First-principles data

[r²SCAN+U+rVV10] CoInTeO5 [P21/c, no. 14]: largest local moment = 2.59 μB, FM stabilisation energy against the most favourable competing order = -6 meV per magnetic atom
[DFT (r2SCAN)] Ba2Sn3O8 [C2/m, no. 12], biaxially strained by +1.5% in the (001) plane, cell otherwise fixed: calculated minimum vertical band gap = 3.207 eV
[hybrid DFT (HSE06)] Cu3Fe(PO4)4 [Pm, no. 6]: magnitude of the largest Fe magnetic moment within atomic spheres = 4.00 μB
[DFT (r2SCAN)] V8Fe [I4/mmm, no. 139]: V 3d PDOS at EF (states/eV/V atom) = 1.00, Fe 3d PDOS at EF (states/eV/Fe atom) = 0.45
[DFT (r2SCAN)] B-type Pm2O3: mass density = 7.34 g/cm3, energy relative to competing phases = 11 meV per atom [observed: density 7.354 g/cm³ (monoclinic)]
[DFT (r2SCAN)] Zr3Co2Sn3 [Cmcm, no. 63]: electronic density of states at the Fermi level N(EF) = 0.77 per eV per atom
[PET-OMat-S (machine-learned potential)] URuGa5 [P4/mmm]: volume = 18.3 Å3/atom
[DFT (r2SCAN)] TiTaMo6 [P4/mmm, no. 123]: magnitude of the Ta quadrupole coupling constant = 77.4 MHz, max. NQR freq. (Ta) = 16.6 MHz
[r²SCAN+rVV10 with HSE06 band edges] RbLuS2 (10-14)/Sm2O2Te (103) interface (remark: 4f levels left out): valence-band edge of RbLuS2 above that of Sm2O2Te = -1.19 eV, conduction-band edge of RbLuS2 above that of Sm2O2Te = 0.0167 eV
[r²SCAN+rVV10 shifted to the HSE06 gap] Ag2NiVSe4 [P-42m, no. 111]: calculated absorption onset energy minus bandgap = 0.00 eV, direct absorption edge (α = 10 μm⁻¹) = 1.68 eV, α_direct at λ = 589 nm = 14 per μm, maximum theoretical PV efficiency for a 0.5-micrometer-thick absorber (direct absorption only) = 32.2 %
[r²SCAN+rVV10] C14H8Cu2N6O [C2/c, no. 15]: E_f = 0.07 eV/atom
[DFT (r2SCAN)] La4Zn2Ga [R-3m]: volume = 28.9 Å3/atom
[hybrid DFT (HSE06)] chekhovichite (Bi2Te2O5(TeO3)2), Te-site Fe (Fe_Te), at (0.04, 0.16, 0.25) on a 4e lattice site (remark: further charges may be stable): charge-state transition level (-/2-) referenced to the VBM = 2.09 eV, charge-state transition level (-/2-) under the CBM = 1.98 eV
[r²SCAN+U] AcV3(BO3)4 [R3, no. 146]: NN B–O separation = 1.35 angstrom, NN V–O separation = 1.92 angstrom, NN Ac–O separation = 2.49 angstrom
[r²SCAN+rVV10] Cs2SnSb2 [Ibam, no. 72]: volume = 46.5 Å3/atom
[r²SCAN+U] Mg2FeGaAl2O8 [P2221, no. 17]: volume = 10.0 Å3/atom
[DFT (r2SCAN)] B20 RuGe, uniaxial strain ε = -2% along [001]: minimum optical phonon frequency ω_min at the Γ point (imaginary modes negative) = 117.6 cm-1
[r²SCAN+U+rVV10] NaScCrCl6 [C2/c]: magnetic moment per atom = 0.44 Bohr magnetons per atom
[HSE06 + SOC] Ca2MgWO6 [P21/c], electrons: Seebeck coefficient S at T = 300 K and doping concentration 1e+18 cm⁻³ = -571 μV K⁻¹, Seebeck coefficient S at T = 300 K and doping concentration 1e+19 cm⁻³ = -374 μV K⁻¹, Seebeck coefficient S at T = 300 K and doping concentration 1e+20 cm⁻³ = -197 μV K⁻¹, Seebeck coefficient S at T = 300 K and doping concentration 1e+21 cm⁻³ = -109 μV K⁻¹
[r²SCAN+D4] rock-salt HfC [Fm-3m, no. 225]: bulk modulus K = 248 GPa [observed: bulk modulus 243 GPa (rock salt, single crystal, from measured single-crystal elastic constants)]
[PET-OMat-S (machine-learned potential)] Nb3Au2 [I4/mmm, no. 139], uniaxial strain ε = +1.5% along [100]: volume = 18.1 Å3/atom [observed: unstrained Nb3Au2 (I4/mmm): volume 17.34 Å³/atom (diffraction)]
[r²SCAN+rVV10] silicon barium oxide glass (Ba/(Si+Ba) = 0.37) (remark: a learned potential made the glass): average Born effective charge of Ba = 2.62 e, average Born effective charge of O = -1.79 e, average Born effective charge of Si = 3.09 e
[DFT (r2SCAN)] Sr2Ir2GaGe [P4mm, no. 99]: calculated energy gap = 0.00 eV
[MS1] ordered Sn0.25Ge0.125Si0.625 [Imm2, no. 44]: hole eff. mass (directional harmonic avg.) = 0.189 m_0